DFT results

Al$_{4}$Cu$_{2}$CoIr [Cmm2]
functional: PET-OMat-S (machine-learned potential)
lowest ω$_{opt}$(Γ) (< 0 if imaginary): 103.6 1/cm

Ca$_{2}$Sc$_{2}$CBi$_{2}$ [I4/mmm]
functional: DFT-r2SCAN
occupied Bi 6p band center relative to the Fermi level: -2.76 eV

SrCs$_{2}$GeBr$_{6}$ [Fm-3m]
functional: DFT-HSE06
theoretical min. direct gap: 4.03 eV
theoretical energy gap including spin-orbit interaction: 4.00 eV

C8H7KO2S [P21/c], self-trapped hole
functional: r²SCAN+rVV10
E$_{ST}$: 0.34 eV
trap level above the valence band edge: 0.92 eV
lattice distortion energy: 0.58 eV
hopping energy barrier E$_{hop}$: 0.14 eV

Ta$_{3}$Ti$_{2}$Si$_{4}$ [P2$_{1}$/c]
functional: DFT-r2SCAN
DOS at E$_{F}$ with SOC: 0.36 per eV per atom
cohesive energy per atom with spin-orbit coupling (SOC): 6.30 eV atom⁻¹

Ba$_{4}$SbAsO [I4mm]
functional: r²SCAN+rVV10
barium 5p occupation number per atom: 5.9
normalized first moment of the occupied Ba 5p projected density of states about the VBM: -13.28 eV
antimony 5s occupation number per atom: 1.8
normalized first moment of the occupied Sb 5s projected density of states about the VBM: -7.78 eV
antimony 5p occupation number per atom: 4.9
normalized first moment of the occupied Sb 5p projected density of states about the VBM: -0.96 eV

sylvanite AuAgTe$_{4}$
functional: HSE06 + SOC
undoped Seebeck coefficient at 300 K in the density-of-states scattering model: -97 μV K⁻¹
undoped Seebeck coefficient at 600 K in the density-of-states scattering model: -66 μV K⁻¹
undoped Seebeck coefficient at 900 K in the density-of-states scattering model: -50 μV K⁻¹

TcOF4 [P63/m]
functional: r²SCAN+rVV10 shifted to the HSE06 gap
lowest photon energy with direct absorption coefficient α$_{dir}$ ≥ 1 μm⁻¹: 3.50 eV
theoretical absorption edge offset above E$_{g}$: 0.04 eV
lowest photon energy with direct absorption coefficient α$_{dir}$ ≥ 10 μm⁻¹: 6.21 eV
direct-transition absorption coefficient α(589 nm): 0.00 per μm
maximum theoretical PV efficiency for a 0.5-micrometer-thick absorber (direct absorption only): 0.8 %

ScHfCu2 [P4/mmm]
functional: DFT-r2SCAN
Hf magnetic moment: 0.16 Bohr magnetons
Cu magnetic moment: 0.03 Bohr magnetons

Mg$_{23}$La$_{6}$Sb [Fm-3m]
functional: DFT-r2SCAN
average Bader charge of La: 1.08 e
average Bader charge of Mg: -0.21 e
average Bader charge of Sb: -1.74 e

A15 Nb$_{3}$Si [Pm-3n], (111) in-plane biaxial strain of -1.2%
functional: DFT-PBEsol
V/N: 15.9 Å3/atom
experiment: unstrained Nb3Si (Pm-3m): volume 18.79 Å³/atom (diffraction)

RuO$_{2}$ [Pnma]
functional: r²SCAN+rVV10
ΔH$_{f}$: -1.11 eV atom⁻¹
experiment: RuO2 (P42/mnm): formation enthalpy -305 kJ/mol

monoclinic HfO$_{2}$, point defect F$_\text{O}$, at (0.43, 0.17, 0.66), Wyckoff 4e, for the growth condition that minimizes the defect's E$_{f}$
functional: r²SCAN with HSE06 band edges
formation energy E$_{f}$ of the defect with charge +1 for a Fermi level at the top of the valence band: -4.36 eV
formation energy E$_{f}$ of the defect with charge -1 for a Fermi level at the top of the valence band: 6.46 eV

Cs$_{2}$I$_{4}$O$_{11}$ [P2$_{1}$/c], point defect Na$_\text{Cs}$, 4e Wyckoff site, (x, y, z) = (0.12, 0.25, 0.06)
functional: r²SCAN with HSE06 band edges
zero-phonon energy for hole capture at a centre of charge -2: 2.60 eV
structural relaxation energy after a defect of charge -2 captures a hole: 1.13 eV
average vibrational quantum for hole capture by a center of charge -2: 40 meV
classical hole capture barrier (q = -2): 0.48 eV
peak emission energy E$_{em}$ for hole capture at charge -2 (if radiative): 1.47 eV
PL FWHM (300 K, hole capture, initial charge -2): 0.62 eV

Ga$_{7}$Co$_{5}$Y [Imm2]
functional: DFT-r2SCAN
average Bader charge of Y: 1.64 e
average Bader charge of Co: -0.28 e
average Bader charge of Ga: -0.03 e

Y8Pt3Te4S [R-3m]
functional: r²SCAN+rVV10
⟨V$_{Bader}$⟩(Y): 16.0 Å³
⟨V$_{Bader}$⟩(Pt): 35.5 Å³
⟨V$_{Bader}$⟩(Te): 40.1 Å³
⟨V$_{Bader}$⟩(S): 29.4 Å³